Calculated properties

r²SCAN predicts that a-Al₂₆Ti₄₇Zr₂₇ (remark: a learned potential made the glass; some cells are partly ordered) has a harmonic phonon specific heat at 500 K of 0.447 kJ/(kg K) and a harmonic phonon specific heat at 600 K of 0.451 kJ/(kg K).

r²SCAN gives LiNpTi₂O₈ [C2/m, #12] a ΔE_hull of 79 meV atom⁻¹, an atomisation energy per atom of 6.06 eV atom⁻¹, a D_calc of 5.62 g/cm3 and an E_form (SOC) of -2.923 eV atom⁻¹.

r2SCAN+rVV10 predicts that Pb₆Bi₂Se₂S₇ [R3̄m, #166] has a 6s-projected electron count per Pb site in the occupied bands of 1.9, a normalized first moment of the occupied Pb 6s projected density of states about the VBM of -7.35 eV, a 6p-projected electron count per Pb site in the occupied bands of 1.5, a 6s-projected electron count per Bi site in the occupied bands of 2.0, a normalized first moment of the occupied Bi 6s projected density of states about the VBM of -10.58 eV and a 6p-projected electron count per Bi site in the occupied bands of 2.3.

r2SCAN+rVV10 gives B₂O₃ [C2/m, #12] an average volume per atom of 9.3 A^3/atom. In experiments on B2O3 (P3121), the volume is 9.05 Å³/atom (diffraction).

r2SCAN+rVV10 shifted to the HSE06 gap gives Rb₃TbHo₂Se₆ [C2/m, #12] a refractive index along c* at a wavelength of 589 nm of 2.31, a RI at 589 nm (along b) of 2.45 and a refractive index for 589 nm light polarised parallel to the a-axis of 2.45.

r2SCAN+rVV10 with HSE06 band edges gives Au(111)/NaCl(001) (rock salt type) an n-SBH of 3.73 eV.

r2SCAN + SOC predicts that BaYAuSeS2 [Cmcm] has an energy separation of the spin-split valence bands of 0.00 meV, a spin-splitting parameter α of the valence band of 0.00 eV Å, a SOC-induced conduction-band spin splitting of 0.00 meV and a conduction band spin splitting parameter αc of 0.00 eV Å.

r2SCAN+rVV10 predicts that Rb₂BaCdP₂ [Pmc2₁, #26] has an a-axis electron effective mass of 0.14 m0, an electron effective mass along [001] of 0.24 m0 and a me* along b of 0.26 m0.

rigid-ion Morse (force field) predicts that Sr₂SnO₄ [Cmce, #64] (biaxial ε∥ = -3%, (100) plane) (remark: doubtful) has an average volume per atom of 14.5 A^3/atom.

r²SCAN gives the (110) surface of SnSe2 [Fd-3m] a γ_surf of 0.33 J m-2.

r2SCAN+rVV10 gives C₁₂H₁₀N₂O₅ [P1̄, #2] a nearest-neighbour bond length d(H–O) of 1.02 Å, a nearest-neighbour bond length d(H–N) of 1.04 Å, a nearest-neighbour bond length d(C–H) of 1.08 Å, a nearest-neighbour bond length d(O–N) of 1.24 Å, a nearest-neighbour bond length d(C–O) of 1.25 Å and a nearest-neighbour bond length d(C–N) of 1.34 Å.

PET-OMat-S (machine-learned potential) gives Heusler ZrNi₂In a softest optical mode frequency at q = 0 (negative if unstable) of 96.87 cm⁻¹.

r2SCAN+rVV10 shifted to the HSE06 gap predicts that Rb₂Zn₂Te₂S [C2/m, #12] has a calculated onset energy in excess of the band gap Eg of 0.29 eV, a lowest photon energy with direct absorption coefficient α_dir ≥ 10 μm⁻¹ of 3.58 eV, an optical absorption coefficient for vertical transitions at a wavelength of 589 nm of 0.00 per μm and a theoretical maximum power conversion efficiency of a 0.5 μm thick solar cell from direct absorption of 7.7 %.

HSE06 predicts that Mg6NbO8 [Cmmm] has a calculated smallest direct gap of 1.43 eV.

r²SCAN predicts that barytocalcite BaCa(CO₃)₂ (at 300 kelvin) has a cubic anharmonic force as a percentage of the harmonic force at classical thermal displacements of 14.

r2SCAN+U+rVV10 gives TlFe₂Cl₈ [C2/m, #12] a hole eff. mass (2° from c) of 1.6 m0, a hole mass along the b-axis of 6.5 m0 and a hole effective mass at 2° from the normal to the bc plane of 17 m0.

r²SCAN gives Ag3Ga2Sn [Cmcm] an unscreened Drude plasma energy of 6.76 eV, a lowest principal unscreened plasma frequency of 6.28 eV, a first (lowest) plasmon energy of 11.62 eV, a −Re(ε)/Im(ε) at a wavelength of 633 nm of 1.1, an opaque-surface solar absorptance α_sol of 22 % and a visible light transmission (VLT) through a 10 nm film of 20 %.

HSE06 predicts that CsKMoF₆ [P3̄1c, #163] has a calculated band-gap energy of 2.30 eV.

PBEsol predicts that Ga₅Al₃P₈ [R3m, #160] has a me* of 0.39 m0.

r2SCAN shifted to the HSE06 gap gives BaBiSbO₆ [P3̄1c, #163] a lowest photon energy with direct absorption coefficient α_dir ≥ 1 μm⁻¹ of 3.80 eV, a calculated onset energy in excess of the band gap Eg of 0.44 eV, a lowest photon energy with direct absorption coefficient α_dir ≥ 10 μm⁻¹ of 4.12 eV, an optical absorption coefficient for vertical transitions at a wavelength of 589 nm of 0.00 per μm and a theoretical maximum power conversion efficiency of a 0.5 μm thick solar cell from direct absorption of 0.5 %.

r2SCAN + SOC gives BaCa2V2O8 [R-3] an energy separation of the spin-split valence bands of 0.00 meV, a spin-splitting parameter α of the valence band of 0.00 eV Å, a SOC-induced conduction-band spin splitting of 0.00 meV and a conduction band spin splitting parameter αc of 0.00 eV Å.

r²SCAN gives Bi₂Si₃O₉ [P6₃/m, #176] (under 8 GPa pressure) an average volume per atom of 12.5 A^3/atom.

r²SCAN predicts that a HfNi₂Si₂ contact to ZnO(101̄0) has an interface energy E_int of 0.31 J m-2.

r²SCAN predicts that orthorhombic BaSiO₃ has an energy separation ΔE to the next valence band of 0.00 eV.